Li4MoO5 (P-1), compare: structure
functional: RPBE
volume calculated with the RPBE functional: 9.73 Å³/atom
RPBE enthalpy of formation ΔH_f at 0 K: -1.981 eV atom⁻¹
expt.: volume = 8.91 Å³/atom (diffraction)